According to PW91, CuPt-ordered Ga2PAs (space group R3m) has a theoretical largest energy gap near the Fermi level of 1.020 eV and a theoretical ε(lowest unoccupied) − ε(highest occupied) of 1.020 eV. Experiment gives GaP0.5As0.5 (alloy, F-43m) a band gap of 2.05 eV.
According to r2SCAN+D3(BJ), S-site P (site 2 of 4) in Zn5S4Se (space group R3m, rhombohedral) (25% P) has a theoretical largest energy gap near the Fermi level of 1.512 eV and a theoretical ε(lowest unoccupied) − ε(highest occupied) of 0.000 eV.
At the DFT (LDA) level, MgZn4Se3Te2 (space group Cm, monoclinic) shows a theoretical largest energy gap near the Fermi level of 0.998 eV and a theoretical ε(lowest unoccupied) − ε(highest occupied) of 0.998 eV.
According to DFT (r2SCAN), a neutral P-on-S antisite defect in Li3PS4 (lithium thiophosphate) (space group I-42m, tetragonal) (32-atom cell) has a theoretical largest energy gap near the Fermi level of 1.614 eV and a theoretical ε(lowest unoccupied) − ε(highest occupied) of 0.635 eV.
According to DFT-PBEsol, In substituting for Hg (site 2 of 2) in Cd2HgS3 (space group P3m1) (1 in 6) has a theoretical largest energy gap near the Fermi level of 0.315 eV and a theoretical ε(lowest unoccupied) − ε(highest occupied) of 0.000 eV.
According to HSE06+D3(BJ), a neutral missing Zn atom in MgZnO2 (space group P4/mmm, tetragonal) (32-atom cell) has a theoretical largest energy gap near the Fermi level of 3.127 eV, a theoretical ε(lowest unoccupied) − ε(highest occupied) of 0.000 eV and a maximum atom-resolved spin moment of 0.140 μ_B. In experiments on Mg0.5Zn0.5O (alloy), the band gap is 4.5 eV (film, metastable solid solution).
According to LAK, a neutral missing O atom in scheelite-type silver perrhenate (24-atom cell) has a theoretical largest energy gap near the Fermi level of 1.783 eV and a theoretical ε(lowest unoccupied) − ε(highest occupied) of 1.783 eV.
At the PW91 level, Se-site Cl (site 2 of 2) in Zn3S2Se (space group Cm, monoclinic) (1 in 6) shows a theoretical largest energy gap near the Fermi level of 1.597 eV and a theoretical ε(lowest unoccupied) − ε(highest occupied) of 0.000 eV.
At the DFT-PBE level, a neutral In vacancy in InAlS3 (space group R-3) (30-atom cell) (remark: doubtful) shows a theoretical largest energy gap near the Fermi level of 0.998 eV.
According to PBE0, S-site As (site 5 of 5) in Sn3S5Se (space group P3m1, trigonal) (1 in 20) has a theoretical largest energy gap near the Fermi level of 0.846 eV, a theoretical ε(lowest unoccupied) − ε(highest occupied) of 0.000 eV, a net spin magnetisation per cell of 1 μ_B and a maximum atom-resolved spin moment of 0.273 μ_B.
At the rev-vdW-DF2 level, SnGe2SeTe2 (space group P3m1) shows a theoretical largest energy gap near the Fermi level of 0.364 eV and a theoretical ε(lowest unoccupied) − ε(highest occupied) of 0.364 eV.
At the DFT-PBEsol level, a neutral Cd-on-Zn antisite defect in Cd3ZnS4 (space group P3m1, trigonal) (32-atom cell) shows a theoretical largest energy gap near the Fermi level of 1.171 eV and a theoretical ε(lowest unoccupied) − ε(highest occupied) of 1.171 eV.
According to r2SCAN0, Cl-site S in Cs2PtCl6 (cesium chloroplatinate) (space group Fm-3m, cubic) (1 in 24) (remark: doubtful) has a theoretical largest energy gap near the Fermi level of 3.096 eV. In experiments on undoped Cs2PtCl6 (Fm-3m), the optical gap is 2.16 eV (powder).
According to PBE0, Se-site Te (site 1 of 3) in HfSSe (space group P3m1, trigonal) (1 in 12) has a theoretical largest energy gap near the Fermi level of 1.188 eV and a theoretical ε(lowest unoccupied) − ε(highest occupied) of 1.188 eV.
At the DFT-PBEsol level, tausonite (STO) shows a theoretical largest energy gap near the Fermi level of 1.904 eV and a theoretical ε(lowest unoccupied) − ε(highest occupied) of 1.904 eV. Measurements on it find a band gap of 3.3 eV (perovskite).
At the DFT-PBEsol level, GeSi4 (space group R3m, rhombohedral) shows a theoretical largest energy gap near the Fermi level of 0.415 eV and a theoretical ε(lowest unoccupied) − ε(highest occupied) of 0.415 eV. When Si0.8Ge0.2 (alloy, amorphous) is measured, the optical gap is 1.62 eV (film, hydrogenated (a-Si1-xGex:H), glow discharge).
At the r2SCAN0 level, Sb-site Sn in paraelectric antimony sulfoiodide (1 in 8) (remark: doubtful: a missing or small moment may come from starting with too little spin, or none) shows a theoretical largest energy gap near the Fermi level of 1.737 eV, a theoretical ε(lowest unoccupied) − ε(highest occupied) of 0.000 eV, a net spin magnetisation per cell of 0.000 μ_B and a maximum atom-resolved spin moment of 0.000 μ_B. When undoped SbSI (paraelectric orthorhombic Pnma) is measured, the band gap is 1.89 eV (single crystal, 300 K, optical absorption spectroscopy).
At the hybrid DFT (HSE06) level, O-site N in wurtzite magnesium oxide (space group P63mc, hexagonal) (6.25% N) (remark: doubtful) shows a theoretical largest energy gap near the Fermi level of 2.609 eV. Measurements on undoped MgO (rocksalt, Fm-3m) find a band gap of 7.77 eV (300 K).
According to DFT (LDA), Ge3Si2 (space group R3m, rhombohedral) has a theoretical largest energy gap near the Fermi level of 0.385 eV and a theoretical ε(lowest unoccupied) − ε(highest occupied) of 0.385 eV. In experiments on Si0.4Ge0.6 (alloy, amorphous), the optical gap is 1.41 eV (film, hydrogenated alloy).
At the mBJ level, O-site F (site 3 of 3) in Mg4ZnO5 (space group R-3m, rhombohedral) (6.67% F) shows a theoretical largest energy gap near the Fermi level of 4.355 eV and a theoretical ε(lowest unoccupied) − ε(highest occupied) of 0.000 eV.
According to DFT (r2SCAN), F substituting for O (4-fold site) in SrHfO3 (space group Imma) (8.33% F) has a theoretical largest energy gap near the Fermi level of 4.620 eV and a theoretical ε(lowest unoccupied) − ε(highest occupied) of 0.000 eV. In experiments on undoped SrHfO3 (cubic perovskite, Pm-3m), the band gap is 6.1 eV.
At the DFT (r2SCAN) level, Sn-site In in SnSiO4 (space group P-421m, tetragonal) (1 in 4) shows a theoretical largest energy gap near the Fermi level of 2.718 eV and a theoretical ε(lowest unoccupied) − ε(highest occupied) of 0.000 eV.
At the revPBE+D3(BJ) level, a neutral missing Ca atom in rock-salt calcium telluride (space group Fm-3m, cubic) (32-atom cell) shows a theoretical largest energy gap near the Fermi level of 1.812 eV and a theoretical ε(lowest unoccupied) − ε(highest occupied) of 0.000 eV. Experimentally, undoped CaTe (Fm-3m) has an optical gap of 4.1 eV.
At the PBE0@PBE level, Br-site Te (site 2 of 2) in SbBr3 (antimony tribromide) (space group C2/m, monoclinic) (1 in 24) shows a theoretical largest energy gap near the Fermi level of 1.796 eV, a theoretical ε(lowest unoccupied) − ε(highest occupied) of 1.655 eV, a net spin magnetisation per cell of 1 μ_B and a maximum atom-resolved spin moment of 0.361 μ_B.
At the DFT (LDA) level, Te-site Br in wurtzite zinc telluride (space group P63mc, hexagonal) (1 in 18) shows a theoretical largest energy gap near the Fermi level of 1.171 eV and a theoretical ε(lowest unoccupied) − ε(highest occupied) of 0.000 eV. Measurements on ZnTe (P63mc) find a band gap of 2.3 eV (nanostructure, micro-photoluminescence of single nanowires at room temperature).
At the hybrid DFT (HSE06) level, a neutral S-on-Se antisite defect in MgCdSSe (space group P3m1, trigonal) (36-atom cell) shows a theoretical largest energy gap near the Fermi level of 2.509 eV and a theoretical ε(lowest unoccupied) − ε(highest occupied) of 2.509 eV.
At the hybrid DFT (HSE06) level, O-site N (site 3 of 3) in Ta2O5 (tantala) (space group Cmmm, orthorhombic) (1 in 20) shows a theoretical largest energy gap near the Fermi level of 2.754 eV, a theoretical ε(lowest unoccupied) − ε(highest occupied) of 2.754 eV, a net spin magnetisation per cell of 1 μ_B and a maximum atom-resolved spin moment of 0.605 μ_B. When undoped Ta2O5 (phase not stated) is measured, the band gap is 4.0 eV (approximate).
At the DFT (r2SCAN) level, O-site N (3-fold site) in M'-yttrium tantalate (3.12% N) shows a theoretical largest energy gap near the Fermi level of 2.493 eV and a theoretical ε(lowest unoccupied) − ε(highest occupied) of 1.474 eV. In the lab, YTaO4 (P2/c) shows an optical gap of 5.1 eV (at an unstated temperature, from absorption and luminescence, on a powder).
At the DFT (r2SCAN) level, Al-site Si in RbKAl2F8 (space group Cmmm, orthorhombic) (1 in 4) shows a theoretical largest energy gap near the Fermi level of 7.324 eV and a theoretical ε(lowest unoccupied) − ε(highest occupied) of 0.000 eV.
According to DFT (r2SCAN), Se-site As in Cd2SeTe (space group R3m, rhombohedral) (1 in 7) has a theoretical largest energy gap near the Fermi level of 0.714 eV and a theoretical ε(lowest unoccupied) − ε(highest occupied) of 0.000 eV.
According to HSEsol, Br-site Cl in a sheet of MoAsBr (1 in 12) has a theoretical largest energy gap near the Fermi level of 1.522 eV and a theoretical ε(lowest unoccupied) − ε(highest occupied) of 1.522 eV.
According to DFT-PBEsol, ZrHf3O8 (space group Pmmm) has a theoretical largest energy gap near the Fermi level of 3.603 eV and a theoretical ε(lowest unoccupied) − ε(highest occupied) of 3.603 eV.